Computed values

We ran PET-OMAD-S (machine-learned potential) on zircon-type ScPO4 [I41/amd] and found that its average linear thermal expansion coefficient at 300 K is 5.139 ×10⁻⁶ K⁻¹, its CTE perpendicular to c at 300 K is 4.429 ×10⁻⁶ K⁻¹, its CTE ∥ c at 300 K is 6.560 ×10⁻⁶ K⁻¹, its average Grüneisen parameter at 300 K is 0.896, its C_p at 300 K is 99.00 J/(mol K) and its standard entropy at 298.15 K is 84.78 J/(mol K). In experiments on it, the linear thermal expansion coefficient is 5.5 10⁻⁶/K (zircon, 293 to 1473 K, average over axes, high-temperature XRD), the linear thermal expansion coefficient is 8.4 10⁻⁶/K (zircon, along c, 293 to 1473 K, high-temperature XRD) and the heat capacity is 93.05 J/(mol K) (298 K).
When LaNi5Sb3 [Cmcm, orthorhombic] (element: La) is calculated with a learned potential, harmonic, at constant volume, on a structure that the potential relaxed and DFT didn't, the harmonic vibrational heat capacity at T = 298 K using a machine-learning force field (MLFF) is 212.4 J/(mol K).
We ran PET-OMAD-S (machine-learned potential) on BaSn [Cmcm] and found that its minimum optical phonon frequency ω_min at the Γ point (imaginary modes negative) is 50.33 1/cm, its average linear thermal expansion coefficient at 300 K is 16.19 ×10⁻⁶ K⁻¹, its average Grüneisen parameter at 300 K is 1.198, its C_p at 300 K is 50.10 J/(mol K) and its standard entropy at 298.15 K is 103.48 J/(mol K).
We ran PET-OMAD-S (machine-learned potential) on NaHF2 [R-3m] and found that its minimum optical phonon frequency ω_min at the Γ point (imaginary modes negative) is 153.1 1/cm, its average linear thermal expansion coefficient at 300 K is 33.06 ×10⁻⁶ K⁻¹, its CTE perpendicular to c at 300 K is 48.87 ×10⁻⁶ K⁻¹, its CTE ∥ c at 300 K is 1.460 ×10⁻⁶ K⁻¹, its average Grüneisen parameter at 300 K is 1.195 and its C_p at 300 K is 71.08 J/(mol K). In the lab, it shows a heat capacity of 75.02 J/(mol K) (298 K).
We ran PBEsol, quasi-harmonic to first order, at constant pressure, with the electrons' part, if any on Ir3Sn7 [Im-3m] and found that its isobaric heat capacity C_p at 300 K (PBEsol) is 247 J/(mol K).
We ran PBEsol, harmonic on Tl2Ag2TeS [Pmn21] and found that its PBEsol first phonon gap edge ratio (upper/lower, 1 if gapless) is 1, its ZPE (PBEsol) is 15.0 meV/atom and its vibrational contribution to the entropy at T = 298 K from DFT-PBEsol is 327.0 J/(mol K).
When rock-salt zinc oxide (ZnO) [Fm-3m, cubic] (at p = 3 GPa) is calculated with DFT-PBEsol, the average linear thermal expansion coefficient at 300 K is 12.32 ×10⁻⁶ K⁻¹, the average Grüneisen parameter at 300 K is 2.013, the C_p at 300 K is 43.70 J/(mol K) and the standard entropy at 298.15 K is 46.92 J/(mol K). In experiments on ZnO (Fm-3m), the linear thermal expansion coefficient is 15.9 10⁻⁶/K (nanostructure, 298 K, X-ray powder diffraction). In experiments on ZnO (P63mc) at ambient pressure, the Grüneisen parameter is 0.81. In experiments on ZnO (zincite, P63mc) at ambient pressure, the heat capacity is 40.25 J/(mol K) (298 K) and the standard entropy is 43.9 J/(mol K) (298 K).
When Cu6P2S [I4/mmm] is calculated with PBEsol, quasi-harmonic to first order, at constant pressure, with the electrons' part, if any, the isobaric heat capacity C_p at 300 K (PBEsol) is 219.6 J/(mol K).